r²SCAN shifted to the HSE06 gap run on Ca5TaN5 (Pbcm) finished: long-wavelength index of refraction = 2.31, ion-clamped dielectric constant = 5.33, refractive index at 589 nm = 2.45, birefringence in the long-wavelength limit = 0.034, Δn at 589 nm = 0.064, photon energy hν at the 1 per micron onset of direct absorption = 2.83 eV
r²SCAN+U run on K₂UCl₆ (P-1) finished: μ_0M = 0.080 T
DFT-HSE06 run on Pb₃ZrTi₂O₁₂ (P2/c) finished: theoretical minimum direct band gap = 1.90 eV
DFT-HSE06 run on Li2CaHfF8 (I-4) finished: ion-clamped dielectric constant = 2.17, real part of the refractive index = 1.47, birefringence magnitude = 0.019, sub-gap reflectivity R = 0.036, electronic contribution to the polarizability = 9.09 Å³ per formula unit
DFT-HSE06 run on Ba₂SmSbO₆ (Fm-3m), n-type conduction finished: highest power factor normalised by the relaxation time at 300 K = 9.7 ×10¹⁰ W/(m K² s), highest power factor normalised by the relaxation time at 600 K = 32 ×10¹⁰ W/(m K² s), highest power factor normalised by the relaxation time at 900 K = 59 ×10¹⁰ W/(m K² s)
r²SCAN+rVV10 run on C₂H₁₀N₂OS₃W (P2₁/c) finished: cell volume per atom = 11 Å^3/atom [measured: volume 11.75 Å³/atom (293 K, diffraction)]
DFT-r2SCAN run on La₃Pd₄Al₇ (C2/m) finished: La 5d partial density of states at the Fermi level per eV per La atom = 0.70, La 4f partial density of states at the Fermi level per eV per La atom = 0.071, Pd 4d partial density of states at the Fermi level per eV per Pd atom = 0.15, Al 3p partial density of states at the Fermi level per eV per Al atom = 0.38
r²SCAN+U run on V3O4F (Cc) finished: net magnetic moment μ = 0.0 μB/atom
DFT-r2SCAN run on Cd₂Zn₂S₃Se (Pmm2) finished: lowest zone-centre optic mode frequency (negative when imaginary) = 45.19 cm⁻¹, relative permittivity ε_r (electronic contribution, averaged over directions) = 5.755, directionally averaged long-wavelength refractive index = 2.399
DFT-r2SCAN run on YIrF6 (R-3) finished: r2SCAN-calculated gap in the absence of spin-orbit effects = 2.85 eV
DFT-r2SCAN run on PdPt₆Ag (Amm2) finished: plasma energy = 4.96 eV, rms Fermi velocity ⟨v_F²⟩^(1/2) = 3.16 ×10⁵ m/s, interconnect figure of merit ρλ = 7.14 ×10⁻¹⁶ Ω m², plasma frequency along the direction where it is lowest = 4.53 eV, maximum plasma frequency = 5.17 eV, resistivity × MFP along the best axis = 6.70 ×10⁻¹⁶ Ω m²
DFT-HSE06 run on BaCu₂Sb₂ (P4/nmm) finished: lowest zone-centre optic mode frequency (negative when imaginary) = 41.67 cm⁻¹
DFT-r2SCAN run on Ca₂Zn₂Sn (Immm) finished: Ca 3d partial density of states at the Fermi level per eV per Ca atom = 0.43, Zn 3d partial density of states at the Fermi level per eV per Zn atom = 0.006, Sn 5s partial density of states at the Fermi level per eV per Sn atom = 0.022, Sn 5p partial density of states at the Fermi level per eV per Sn atom = 0.25
r²SCAN+rVV10 run on TaIrSe₄ (Pmn2₁) finished: a-axis hole effective mass = 1.2 m_0, hole effective mass along c = 2.6 m_0, hole mass along the b-axis = 7.0 m_0
r²SCAN with HSE06 band edges run on magnesium orthotellurate (R3), antisite Te on the Mg sublattice (Te_Mg), at (0, 0, 0.21) on Wyckoff site 3a, growth optimized to form this defect (remark: further charges may be stable) finished: E_form (E_F at midgap) = 1.84 eV
r²SCAN+rVV10 run on K₃TaSe₄ (Pnma) finished: bulk elastic modulus = 19 GPa
DFT-r2SCAN run on NbNi4As2 (P42/mnm) finished: shortest Ni–As bond length = 2.29 Å, shortest Nb–As bond length = 2.78 Å
PBEsol + spin-orbit coupling run on NiAs-type palladium monotelluride finished: total e–ph coupling constant = 0.71, share of the total EPC constant due to the three lowest-frequency phonon branches = 48 %, superconducting T_c = 2.9 K, anisotropic T_c = 2.9 K, superconducting transition temperature from the McMillan formula = 3.1 K, T_c^AD = 3.2 K [measured: electron–phonon coupling constant 0.7 (polycrystal, by McMillan's formula, McMillan formula from Tc and a Debye temperature of 200 K), superconducting temperature 3.85 K (NiAs type, depends on preparation and exact stoichiometry)]
r²SCAN+U run on BiCoTeO₆ (P-31c) finished: formation energy per atom = -1.3 eV atom⁻¹
r²SCAN+rVV10 run on Li2CaNpCl8 (P-1) finished: effective density of states in the valence band at 300 K = 6.8e+20 cm⁻³, energy offset ΔE to the next same-spin valence band = 0.04 eV, energy distance to the opposite-spin VBM = 0.70 eV
r²SCAN+rVV10 run on C₂₂H₃₀N₄O₂ (P-1) finished: principal EFG component V_zz at the O site = 13.6 ×10²¹ V/m², (V_xx − V_yy)/V_zz at the O site = 0.50, O quadrupolar coupling constant C_Q (absolute value) = 8.43 MHz, highest nuclear quadrupole resonance frequency of oxygen = 2.42 MHz
r²SCAN+U run on FeTiMoO₆ (P4₂nm) finished: formation energy per atom = -2.3 eV atom⁻¹
r²SCAN+U run on BaV(SO₄)₂ (R-3) finished: V magnetic moment = 2.32 Bohr magnetons
DFT-r2SCAN run on Ca₃Ni₇Pd₂ (R-3m) finished: Pd magnetic moment = 0.10 Bohr magnetons